Calculated properties

Task: estimate the r²SCAN+rVV10 result for CdS (111)A (F-43m) on top of Sb2TeSe2 (0001) (R3m).
Answer: work of separation W_sep 0.262 J/m2 and shortest nearest-neighbor distance across the interface 3.22 angstrom

Q: What does r²SCAN+rVV10 give for a bilayer with MoxW1−xTe2 (x = 0.5) on top of WSe2?
A: The E_bind is 17.37 meV/Å², the interfacial distance is 3.732 angstrom and the potential step due to the interface dipole is -0.047 eV.

Task: estimate the HSEsol result for orthorhombic Ge15Si3Se28S8 in P222.
Answer: formation energy from the elements -0.3 eV atom⁻¹

Task: estimate the r²SCAN + SOC result for hole-type charge carriers in rhombohedral Nb2SnO6 in R3.
Answer: S (600 K, doping 1e+18 cm⁻³) 756 μV K⁻¹, S (600 K, doping 1e+19 cm⁻³) 557 μV K⁻¹, S (600 K, doping 1e+20 cm⁻³) 358 μV K⁻¹ and S (600 K, doping 1e+21 cm⁻³) 146 μV K⁻¹

Task: estimate the r2SCAN meta-GGA result for triclinic SnMgP2O7 in P-1.
Answer: DOS effective mass m_d* of the conduction band 2.2 m0, N_c at 300 K 8.3e+19 per cm³, energy separation to the next conduction band 0.28 eV, hole eff. mass 2.3 m0, valence-band density-of-states effective mass 2.3 m0 and N_v at 300 K 8.8e+19 per cm³

Task: estimate the r²SCAN + SOC result for MnZr(BO3)2 in R-3.
Answer: magnetocrystalline anisotropy K 0.016 MJ/m³ and E_MCA 0.010 meV per magnetic atom

When AlBO3 (R-3c) is measured, the volume is 7.91 Å³/atom (diffraction).
Q: What does r2SCAN meta-GGA give for AlBO3 in Pnma?
A: The cell volume per atom is 8 Å³/atom.

Task: estimate the r2SCAN meta-GGA result for a neutral Au vacancy (site 4 of 4) in Pd2Au8Al in P-1 (33-atom cell).
Answer: near-Fermi-level density of states (DOS, window half-width ≈ 0.4 eV) 0.343 states/eV per atom

Q: What does r2SCAN meta-GGA give for tetragonal Rh2RuScB in P4/mmm?
A: The absorptive part ε_2 of the interband dielectric function averaged from 800 to 2500 nm is 24.

Q: What does HSE06 hybrid DFT give for Cd3ZnSeTe3 in P3m1?
A: The calculated lowest direct band-gap energy E_dir is 1.270 eV and the harmonic average of the effective mass of holes over crystal directions is 0.287 m0.

Task: estimate the r2SCAN meta-GGA result for Bi 4f in eulytine (Bi4Si3O12) (reference: bismuth, in space group 166).
Answer: binding energy below the valence band edge 157.41 eV, BE shift 0.41 eV, initial-state core-level shift -1.23 eV and screening correction to the initial-state core-level shift 1.64 eV

Task: estimate the r2SCAN meta-GGA result for tetragonal InRu2Sc in P4/mmm.
Answer: net magnetization 0.1 μB per atom

Task: estimate the r²SCAN+rVV10 result for cubic Cd4Te3Se in P-43m (remark: without LO-TO splitting).
Answer: maximum zone-center phonon frequency (no LO-TO splitting) 168 cm^-1

Q: What does r2SCAN meta-GGA give for tetragonal Zn5AgPd2 in I4/mmm?
A: The electric field gradient V_zz at Pd is 1.01 ×10²¹ V/m², the quadrupole asymmetry parameter for palladium is 0.00, the modulus of the palladium nuclear quadrupole coupling e²Qq/h is 16.1 MHz, the highest nuclear quadrupole resonance frequency of palladium is 4.82 MHz, the electric field gradient V_zz at Ag is -3.07 ×10²¹ V/m² and the quadrupole asymmetry parameter for silver is 0.00.

Task: estimate the SevenNet-0+D3(BJ) (machine-learned potential) result for trigonal CaBa2S3 in P-3m1.
Answer: B_0 51 GPa

Task: estimate the r²SCAN, quasi-harmonic to first order result for monoclinic ScSbO4 in P21/c.
Answer: r²SCAN orientation-averaged coefficient of linear thermal expansion at 300 K 3.9 ×10⁻⁶ K⁻¹, r2SCAN average linear TEC in the range 300–1000 K 5.3 ×10⁻⁶ K⁻¹, r2SCAN-calculated mean Grüneisen constant at 300 K 0.85 and α_V B_T (300 K, r²SCAN) 2.19 MPa/K

Q: What does r²SCAN + SOC give for monoclinic InTl2P2S7 in C2/m?
A: The spin splitting of the valence band is 0.00 meV, the k-linear spin-splitting coefficient of the valence band is 0.00 eV Å, the conduction-electron spin splitting is 0.00 meV and the spin-splitting strength α in the conduction band is 0.00 eV Å.

Q: What does r2SCAN meta-GGA give for rhombohedral Hg3CdSe2Te2(11-20) surface in R3m (8.9 Å film)?
A: The conduction band minimum below the vacuum level is 4.3 eV.

Q: What does r2SCAN meta-GGA give for rhombohedral Ni16Ca6Si7 in R3m?
A: The mass per unit volume is 5.49 g/cm³, the energy above the convex hull of competing phases is 65 meV/atom, the cohesive energy (E_coh) is 4.58 eV atom⁻¹ and the Fermi-level density of states is 0.51 per eV per atom.

Q: What does r2SCAN meta-GGA give for Zr2ON2 in Ibca?
A: The mass per unit volume is 5.77 g/cm³, the energy above the convex hull of competing phases is 11 meV/atom and the cohesive energy (E_coh) is 7.14 eV atom⁻¹.

Task: estimate the r2SCAN meta-GGA result for tetragonal InRh4Ca2As3 in P-4m2.
Answer: spectral reflectance R(λ) at 450 nm 44 %, spectral reflectance R(λ) at 550 nm 53 %, spectral reflectance R(λ) at 633 nm 57 % and spectral reflectance R(λ) at 650 nm 58 %

Task: estimate the DFT (PBEsol) result for orthorhombic Zn3CdSe4 in Pmm2.
Answer: formation energy from the elements -0.6 eV atom⁻¹

Q: What does r2SCAN meta-GGA give for orthorhombic Zn8Cu3Ba3 in Immm?
A: The Ba 5d partial density of states at the Fermi level per eV per Ba atom is 0.94, the Cu 3d partial density of states at the Fermi level per eV per Cu atom is 0.078 and the Zn 3d partial density of states at the Fermi level per eV per Zn atom is 0.008.

Task: estimate the HISS result for orthorhombic ZrGeTe4 in Cmc21 (on the r2SCAN+rVV10 structure).
Answer: calculated smallest direct band-gap energy E_g,dir 1.06 eV